- LaCrGe3 (P63/mmc, Z = 2, 295 K, neutron powder diffraction): unit cell volume (measured) 189.8 Å³, or 18.98 Å³ per atom
- KCdN3O6 (Pm-3, Z = 1, diffraction): unit cell volume (measured) 151 Å³, or 13.73 Å³ per atom
- Ti3Sb (A15, Pm-3n, 8 atoms per cell): unit cell volume (measured) 142.5 Å³, or 17.81 Å³ per atom
- HfH10C4Se2Cl4 (P21, Z = 2, 120 K, diffraction): unit cell volume (measured) 629.6 Å³, or 14.99 Å³ per atom
- YbBr3 (R-3, hexagonal axes, 24 atoms per cell, powder X-ray diffraction): unit cell volume (measured) 806.1 Å³, or 33.59 Å³ per atom
- Cs2Cd3Te4 (Ibam, 36 atoms per cell, diffraction): unit cell volume (measured) 1335 Å³, or 37.08 Å³ per atom
- SrMoO4 (I41/a, Z = 4, diffraction): unit cell volume (measured) 349.2 Å³, or 14.55 Å³ per atom
- La3Co4Sn13 (Pm-3n, 40 atoms per cell, diffraction): unit cell volume (measured) 896.7 Å³, or 22.42 Å³ per atom
- ReCl3 (R-3m, hexagonal axes, Z = 18, diffraction): unit cell volume (measured) 1882 Å³, or 26.13 Å³ per atom
- Se (γ, P3121, 3 atoms per cell): unit cell volume (measured) 81.66 Å³, or 27.22 Å³ per atom
- SmOF (rhombohedral, R-3m, hexagonal axes, 18 atoms per cell): unit cell volume (measured) 257.1 Å³, or 14.29 Å³ per atom
- HgO (P3121, Z = 3, diffraction): unit cell volume (measured) 96.19 Å³, or 16.03 Å³ per atom